First-principles data

CdNaCO3F (P-6m2) by r²SCAN => computed direct gap Eg,dir 2.886 eV
Zr3S4Te2 (P-3m1), (0001) plane strained biaxially by +0.5% by rVV10 => minimum optical phonon frequency ω_min at the Γ point (imaginary modes negative) 19.14 cm^-1
InAlP2(001) with a PdGe overlayer by r2SCAN with HSE06 band edges (remark: this method failed a lab check: a barrier's change between two contacts on one III–V crystal; this method failed a lab check: a barrier's change between two nitrides or other such compounds on Si or Ge) => Schottky barrier height for electrons 1.39 eV, Schottky barrier height for holes 0.839 eV
P212121 KAs(001) on P42/mnm FeF2(110) by r2SCAN+rVV10 with HSE06 band edges => VBO (film − the substrate) 2.26 eV, CBO (film − the substrate) -0.101 eV
AgBiS2 (P4mm) by PBEsol+D3 => average volume per atom 22 Å³/atom; vs measured: AgBiS2 (P-3m1): volume = 22.79 Å³/atom (diffraction)
TbCrO4 (terbium chromium oxide) (I41/a) by r2SCAN+U => average volume per atom 12 Å³/atom; vs measured: TbCrO4 (I41/amd): volume = 13.44 Å³/atom (diffraction)
MgZn4Te5 (R-3m) by SevenNet-0 (machine-learned potential) => minimum optical phonon frequency ω_min at the Γ point (imaginary modes negative) -30.32 cm^-1
Sr-Pt-Pd compound Sr2PtPd (Fm-3m), keeping the Ca2PtPd lattice by PBEsol => computed band gap 0.0 eV
(111)-oriented CuGeF6 surface (P-1), F-terminated, with 2 F beneath by r²SCAN => surface energy per unit area 0.4 J/m2
Ba4BiSbN (I4mm) by r2SCAN+rVV10 => site-projected magnetic moment of N 0.66 Bohr magnetons
rock-salt EuS (Fm-3m) by r2SCAN+rVV10 => modulus of rigidity (G) 42.7 GPa, Young's modulus of elasticity 103 GPa, transverse contraction ratio 0.20, density 6.15 g cm⁻³, bulk modulus (K) 57.3 GPa, universal elastic anisotropy index 0.98; vs measured: density = 5.75 g/cm³ (cubic, theoretical density), bulk modulus = 61 GPa (high-pressure compression)
La-Ag-Au compound LaAg3Au (P21/m) by r²SCAN => total DOS at the Fermi energy calculated with SOC 0.55 per eV per atom
BiVO4 (bismuth vanadium oxide) (Pbcn) by r²SCAN => vibrational free energy at 50 K 65 meV/atom, vibrational free energy at 100 K 62 meV/atom, vibrational free energy at 200 K 50 meV/atom, vibrational free energy at 298 K 29 meV/atom, vibrational free energy at 600 K -69 meV/atom, vibrational free energy at 1000 K -254 meV/atom
In-Ga-Sn compound InGa5Sn (P4/mmm) by r²SCAN => N(EF) 0.40 per eV per atom
CaRuSi (calcium ruthenium silicide) (P4/nmm) by r²SCAN => average volume per atom 20 Å³/atom
C49 TiSi2 (Cmcm), (131) surface by r²SCAN => surface energy per unit area 1.6 J/m2
GaAg2BO4 (I-4) by LDA (remark: doubtful) => hole conductivity effective mass (directional harmonic mean) 2.852 m_0
ordered MgBr0.5Cl1.5 (R-3m), Br-site Se (SeBr) by r2SCAN+rVV10 with HSE06 band edges (remark: further charges may be stable) => ZPL of the conduction-band-to-defect transition (initial charge state 0) 3.89 eV, relaxation energy for electron capture in charge state 0 0.98 eV, average phonon energy for electron capture in charge state 0 32 meV, S (Huang–Rhys, lower bound) for e⁻ capture at q = 0 30.3, classical electron capture barrier for charge state 0 2.15 eV, Eem (radiative e⁻ capture, initial charge 0) 2.91 eV
Sr-Mg-Zn-Ga compound SrMgZnGa2 (I-4m2), P = 1 GPa by HSE06 => minimum optical phonon frequency ω_min at the Γ point (imaginary modes negative) 94.69 cm^-1
La2AgO2 (I4/mmm) by r²SCAN => average Bader volume of Ag 38.5 Å3, average Bader volume of La 21.5 Å3, average Bader volume of O 14.2 Å3
CaTi2O5 (calcium titanium oxide) (Pbam), Ca-site Li (LiCa) by r2SCAN with HSE06 band edges (remark: further charges may be stable) => ZPL of the conduction-band-to-defect transition (initial charge state 0) 3.20 eV, relaxation energy for electron capture in charge state 0 1.58 eV, average phonon energy for electron capture in charge state 0 64 meV, S (Huang–Rhys, lower bound) for e⁻ capture at q = 0 24.8, classical electron capture barrier for charge state 0 0.41 eV, Eem (radiative e⁻ capture, initial charge 0) 1.62 eV
SrFe2O7B2 (R32) by r2SCAN+U => electron effective mass in the ab plane 40 m_0
4H-SiC with an Y0.6La0.4O1.5 overlayer by r²SCAN (remark: a learned potential made the glass) => dielectric film density 5.315 g cm⁻³, relative permittivity of the insulating film at optical frequencies 3.901
Mg-Pt-Rh-Cu compound Mg2PtRhCu4 (I4/mmm) by LDA (remark: doubtful: it includes the strain energy of another functional's geometry) => formation energy per atom -0.3 eV per atom
Zr2ON2 (P1) by r2SCAN shifted to the HSE06 gap => refractive index extrapolated to infinite wavelength 2.57, electronic dielectric constant 6.59, index of refraction n for 589 nm light 2.70, Δn(λ → ∞) 0.034, birefringence Δn at 589 nm 0.043, V-number 16
Y10FeCd3 (P63/mmc) by r²SCAN (remark: metallic, and in good metals electrons carry most of the heat) => bulk modulus divided by modulus of rigidity 1.93, longitudinal sound velocity vL 3.97 km/s, vt 2.20 km/s, Debye sound velocity vD 2.45 km/s, θ_Debye 240 K, minimum lattice thermal conductivity κ_min 0.50 W m⁻¹ K⁻¹
ZnF2(101) with a Nb2O5(100) overlayer by r2SCAN+rVV10 with HSE06 band edges => VBO (film − the substrate) 1.13 eV, CBO (film − the substrate) -0.912 eV
Mo4Co2C (Fd-3m) by r²SCAN => pressure coefficient of the highest-frequency mode 3.7 cm-1/GPa, mode gamma of the highest-energy phonon 1.60, minimum mode Grüneisen parameter γ_min (ω ≥ 50 cm-1) 1.0, bulk modulus (K) 284 GPa
Ti-Co-Al compound TiCo2Al2 (I4/mmm), P = 6 GPa by MACE-MPA-0 (machine-learned potential) (remark: doubtful: it relaxed to a cell whose proportions differ from the given one's by over 8%) => minimum optical phonon frequency ω_min at the Γ point (imaginary modes negative) 175.7 cm^-1
ordered MgSiAs1.5P0.5 (C2) by r²SCAN => pressure derivative of the band gap -41.4 meV/GPa, computed slope of Eg versus the natural logarithm of volume 2.83 eV, computed direct-gap volume deformation potential aV 2.83 eV, bulk modulus (K) 68.3 GPa
(112)-oriented HgCuAgGeTe4 surface (I-4), Te-terminated, with Te, Te, Te and AgCuHgGe beneath and, on the other side, AgCuHgGe-terminated, with Te beneath by r2SCAN+rVV10 => γ_avg 0.46 J/m2, half the trace of the mean surface stress tensor (tensile positive) 0.4 N/m
Ba2GeTe3 (C2/c) by r2SCAN+rVV10 => 5p orbital population per Ba atom (occupied states) 6.0, barium 5p band centre (filled states only, valence band top at zero) -12.78 eV, 4s orbital population per Ge atom (occupied states) 1.9, germanium 4s band centre (filled states only, valence band top at zero) -6.60 eV, 4p orbital population per Ge atom (occupied states) 2.0, 5s orbital population per Te atom (occupied states) 1.8